First-principles data

[DFT (r2SCAN)] rhombohedral Lu6MoO12 (space group R-3) (remark: doubtful): CBM effective mass = 2.99 m_0
[DFT (r2SCAN)] monoclinic Al3O4F (space group Cc), temp. 300 K: lattice thermal conductivity along the a axis within a single 100 nm grain = 7.3 W/(m·K), phonon thermal conductivity in the b direction inside one 100 nm grain = 9.4 W/(m·K), lattice thermal conductivity κ_L of an individual 100 nm crystallite along the c axis = 9.5 W/(m·K)
[DFT (r2SCAN)] MgGaAl (space group F-43m): ε_1 at 633 nm = 34, imaginary part of the dielectric constant at a wavelength of 633 nm = 26
[hybrid DFT (HSE06)] (010)-oriented orthorhombic ordered Sr0.5Ca0.5MnO3 surface (space group Pmc21), outermost layer 2 O, subsurface O, from the bulk band edges: E_vac − E_CBM = 4.7 eV
[DFT-PBEsol] CuBS2 (space group I-42d), +2% biaxial strain in the (110) plane: wavenumber of the lowest-lying optical phonon at the Brillouin zone centre (negative if imaginary) = 99.90 cm^-1, average ε_∞ = 8.656, long-wavelength refractive index n_∞ averaged over polarisation directions = 2.942
[DFT (r2SCAN)] monoclinic Mg2NiSi2 (space group C2/m): C44 = 33.9 GPa, C55 = 75.0 GPa, C66 = 32.6 GPa, C15 = 6.8 GPa, C25 = 9.3 GPa, C35 = -0.7 GPa
[DFT (r2SCAN)] orthorhombic CaAl2S4 (calcium thioaluminate) (space group Fddd), temp. 300 K: v_median of heat carriers along the axis of smallest κ = 2.4 km s⁻¹, κ-weighted median phonon lifetime for transport along the least conductive direction = 7.1 ps
[r2SCAN+rVV10] trigonal Co2AlSi2 (space group P-3m1), Sb_Co, site fraction 1/12: ΔE_sub = 5.1 eV
[r2SCAN with HSE06 band edges] rhombohedral ZnPdF6 (space group R-3), V_Pd, Δμ at the growth limit of lowest defect ΔH_f (remark: further charges may be stable): formation energy in the 0 charge state with the Fermi level at the valence band maximum = 7.21 eV, formation energy in the -1 charge state with the Fermi level at the valence band maximum = 9.14 eV, formation energy in the -2 charge state with the Fermi level at the valence band maximum = 12.78 eV, formation energy in the -3 charge state with the Fermi level at the valence band maximum = 16.39 eV, formation energy in the -4 charge state with the Fermi level at the valence band maximum = 20.80 eV
[hybrid DFT (HSE06)] tetragonal Cs2MgH4 (space group I4/mmm), uniaxial [100] strain of +0.8%: unit cell dimension c = 14.95 Å, D_calc = 3.512 g/cm^3, average nearest-neighbor distance = 2.316 Å, shortest center-to-vertex distance in the Mg coordination polyhedron = 1.941 Å, largest Mg–ligand distance in the first coordination shell = 2.168 Å, avg. transverse strain ε_T = -0.197 % [experiment: unstrained Cs2MgH4 (I4/mmm): a = 4.326, c = 14.76 Å (X-ray and neutron powder diffraction at ambient conditions)]
[r2SCAN+U+rVV10] orthorhombic VOF2 (vanadyl difluoride) (space group Cmcm): cell volume per atom = 12 Å³/atom
[DFT (r2SCAN)] monoclinic Pd4Au3Sn2 (space group C2/m): enthalpy of formation = -0.3 eV per atom
[HSE06 + spin-orbit coupling] rhombohedral SrAg4Sb2 (space group R-3m): thermoelectric power of the undoped crystal at 300 K = -15 uV/K, thermoelectric power of the undoped crystal at 600 K = -27 uV/K, thermoelectric power of the undoped crystal at 900 K = -34 uV/K
[hybrid DFT (HSE06)] Sr2Ir3InSn4 (space group P-4m2): computed band-gap energy = 0.0 eV
[DFT (r2SCAN)] orthorhombic RhIr2 (space group Immm): ε″ (interband, 3 eV) = 17, ε″ (interband, 5 eV) = 4.5
[DFT (r2SCAN)] hexagonal Ta3Se4 (space group P63/m) (remark: metallic, and in good metals electrons carry most of the heat): B/G ratio = 1.66, speed of sound (longitudinal) = 4.01 km s⁻¹, transverse speed of sound = 2.32 km s⁻¹, average sound velocity = 2.57 km s⁻¹, Debye temp. = 274 K, κ_ph,min = 0.62 W/(m·K)